We ran r²SCAN shifted to the HSE06 gap + SOC on Bi$_2$Te$_3$ (C2/m) and found that its refractive index at long wavelengths is 5.39, its electronic permittivity is 29.1, its refractive index at 589 nm is 4.67, its birefringence at long wavelengths is 1.064, its birefringence at 589 nm is 1.278 and its onset of direct absorption at 1 per μm is 0.45 eV. When Bi2Te3 (R-3m) is measured, the refractive index is 9.2 and the electronic permittivity is 50 (single crystal, along c, infrared optics).

When AsCuOSe (P2$_1$) is calculated with r2SCAN, the electron mass (at 20° from the normal to the bc plane) is 0.88 m_e, the electron mass (along b) is 1.2 m_e and the electron mass (at 20° from c) is 1.4 m_e.

When holes in AgPS3 (C2/m) is calculated with HSE06 + SOC, the Seebeck coefficient at 300 K (doping 1e+18 per cm³) is 690 μV/K, the Seebeck coefficient at 300 K (doping 1e+19 per cm³) is 492 μV/K, the Seebeck coefficient at 300 K (doping 1e+20 per cm³) is 294 μV/K and the Seebeck coefficient at 300 K (doping 1e+21 per cm³) is 105 μV/K.

When AlInS$_3$ (R3c) (-3% uniaxial deformation along [0001]) is calculated with PBEsol, the energy relative to the unstrained cell is 6.185 meV/atom and the uniaxial stress, positive in tension is -3.398 GPa.

When B$_2$CsPt$_2$ (C2/m) is calculated with r2SCAN, the volume is 22.4 Å³/atom.

When NbPtSi (P6$_3$mc) is calculated with optB88-vdW, the volume is 15.9 Å³/atom. In the lab, NbPtSi (Pnma) shows a volume of 15.00 Å³/atom (diffraction).

When Gd2WO6 (I-42m) is calculated with r2SCAN, the mean electron mass is 2.38 m_e.

We ran MACE-MPA-0 (machine-learned potential) on Ag$_3$InZn$_3$ (P6$_3$/m) and found that its volume is 17.3 Å³/atom.

When V$_\text{P}$ in LaP$_6$Si$_2$ (Cmc2$_1$) (4a site, fractional coordinates 0, 0.08, 0.72, growth limit where the defect forms most readily) is calculated with r²SCAN with HSE06 band edges, the formation energy with Fermi level in mid gap is 1.93 eV.

When p-type conduction in O$_4$Se$_4$TiY$_4$ (C2/m) is calculated with r²SCAN + SOC (remark: The undoped crystal's own electrons and holes change the coefficient by 10 μV/K or more up to 10¹⁸ per cm³ at 600 K and up to 10²⁰ at 900 K, and the second set's often at heavier doping and lower temperature too. Those values, of which some even have their sign reversed, hang on the gap, and on giving electrons and holes the same relaxation time. r2SCAN usually makes a gap too narrow. HSE06 gives these bands a gap of 1.18 eV), the Seebeck coefficient at 300 K (doping 1e+18 per cm³) is 581 μV/K, the Seebeck coefficient at 300 K (doping 1e+19 per cm³) is 384 μV/K, the Seebeck coefficient at 300 K (doping 1e+20 per cm³) is 204 μV/K and the Seebeck coefficient at 300 K (doping 1e+21 per cm³) is 90 μV/K.

We ran r2SCAN on HO$_5$SY (P2$_1$/c) and found that its electron density of states mass is 6.4 m_e, its effective density of conduction states at 300 K is 4e+20 per cm³, its distance to the next conduction band is 0.00 eV, its hole mass is 7.9 m_e, its hole density of states mass is 6.1 m_e and its effective density of valence states at 300 K is 3.8e+20 per cm³.

We ran G0W0 from r²SCAN on GeTeZr (P4/nmm) and found that its lifetime of electrons at 2 eV by G0W0 is 10.5 fs, its inelastic mean free path of electrons at 2 eV by G0W0 is 3.9 nm, its inelastic mean free path of electrons at 5 eV by G0W0 is 1.2 nm, its lifetime of holes at 2 eV by G0W0 is 11.9 fs and its inelastic mean free path of holes at 2 eV by G0W0 is 4.6 nm.

When Fe$_2$GaMn (Fm$\bar{3}$m) is calculated with vdW-DF-cx, the energy of formation is -0.11 eV/atom.

When chalcopyrite CuInTe$_2$ ((110) in-plane biaxial strain of -1.5%) is calculated with revM06, the calculated smallest direct gap is 2.511 eV. As measured, unstrained CuInTe2 (I-42d) has a band gap of 1.06 eV.

We ran r²SCAN+U shifted to the HSE06 gap on F$_{11}$Mo$_2$Y (Ibam) and found that its onset of direct absorption at 1 per μm is 3.78 eV, its calculated onset above band gap is 0.92 eV, its onset of direct absorption at 10 per μm is 4.64 eV, its direct absorption at 589 nm is 0.00 per μm and its efficiency of an ideal solar cell 0.5 μm thick by direct absorption is 1.0 %.

We ran r²SCAN+U on Ba$_2$GdO$_6$U (C2/m) and found that its distance to the next valence band of its spin is 1.15 eV and its distance to the valence top of the other spin is 1.33 eV.

We ran r2SCAN on Ag$_3$AlZn$_7$ (P3m1) and found that its unscreened plasma energy of free electrons is 6.79 eV, its least unscreened plasma energy over polarisations is 6.53 eV, its lowest plasmon is 10.75 eV, its plasmonic quality −ε1/ε2 at 633 nm is 1.1, its sunlight absorbed by an opaque piece is 20 % and its daylight through a 10 nm film is 15 %.

When ClMoO$_5$PRb (P4/nmm) is calculated with r²SCAN+U, the elastic constant (C11) is 207 GPa, the elastic constant (C12) is 24.6 GPa, the elastic constant (C13) is 13.4 GPa, the elastic constant (C33) is 45.4 GPa, the elastic constant (C44) is 0.3 GPa and the elastic constant (C66) is 23.6 GPa.

We ran PBEsol+SOC on Cl$_3$FRb$_2$V (Immm) (remark: not the ground state) and found that its net moment is 0.43 μB/atom.

When As$_4$MnS$_7$ (C2/m) is calculated with r²SCAN+rVV10, the elastic constant (C11) is 86.4 GPa, the elastic constant (C12) is 37.7 GPa, the elastic constant (C13) is 11.4 GPa, the elastic constant (C22) is 124 GPa, the elastic constant (C23) is 14.1 GPa and the elastic constant (C33) is 38.4 GPa.

We ran r2SCAN on Eu$_2$PdSi$_3$ (P6/mmm) and found that its elastic constant (C11) is 187 GPa, its elastic constant (C12) is 55.5 GPa, its elastic constant (C13) is 37.5 GPa, its elastic constant (C33) is 96.2 GPa and its elastic constant (C44) is 45.0 GPa.

When K2FeGe3Se8 (P21) is calculated with PBEsol, the volume is 27.8 Å³/atom. Experiment gives it a volume of 28.22 Å³/atom (153 K, diffraction).

We ran r2SCAN on Co$_8$MnS$_8$ (Fm$\bar{3}$m) and found that its interband ε2 (0.5 eV) is 57, its interband ε2 (0.75 eV) is 41, its interband ε2 (1 eV) is 30, its interband ε2 (1.25 eV) is 27, its interband ε2 (1.5 eV) is 23 and its interband ε2 (2 eV) is 19.

When Dy$_3$ErNa$_4$Se$_8$ (R$\bar{3}$m) is calculated with r²SCAN+rVV10, the hole mass (in the ab plane) is 0.54 m_e and the hole mass (along c) is 2.8 m_e.

When F$_{11}$OV$_4$ (P1) is calculated with r²SCAN+U, the other spins edge below the valence band top is 2.94 eV and the other spins edge above the conduction band bottom is 1.15 eV.

We ran r²SCAN+U on Co2Si(P2O7)2 (C2/c) and found that its electron density of states mass is 31 m_e, its effective density of conduction states at 300 K is 4.4e+21 per cm³, its distance to the next conduction band of its spin is 0.01 eV, its hole mass is 10 m_e, its hole density of states mass is 9.4 m_e and its effective density of valence states at 300 K is 7.3e+20 per cm³.

When Pm$\bar{3}$m CsPbBr$_3$(110) on a Pmc2$_1$ AlInN$_2$(100) [wurtzite (11-20)] substrate is calculated with r²SCAN+rVV10 with HSE06 band edges, the valence offset (film less substrate) is 1.40 eV.

We ran r2SCAN on Ta4Sn (C2/m) and found that its unscreened plasma energy of free electrons is 2.90 eV, its least unscreened plasma energy over polarisations is 2.60 eV, its lowest plasmon is 19.66 eV, its sunlight absorbed by an opaque piece is 42 %, its daylight through a 10 nm film is 18 % and its width of hyperbolic range is 0.00 eV.

We ran r2SCAN on Ca$_2$LaZn$_9$ (R$\bar{3}$m) and found that its volume is 18.7 Å³/atom.

We ran r2SCAN on a-HfO$_2$ covered by Pd$_3$Os (remark: a learned potential made the glass) and found that its work function of the parted electrode is 4.676 eV and its unrelaxed work of separation is 1.216 J/m².

When MnPuRbSe$_3$ (P2$_1$/m) is calculated with r²SCAN+rVV10 shifted to the HSE06 gap, the refractive index at 589 nm (at 34° from a) is 2.12, the refractive index at 589 nm (at 51° from c) is 2.46 and the refractive index at 589 nm (along b) is 2.47.

We ran r2SCAN on a neutral Si vacancy in Y3RuSi3 (C2/m) (site 4i at 0.39 0 0.93, Si-rich) and found that its unrelaxed formation energy is 2.73 eV and its change of net moment is 2.1 μB.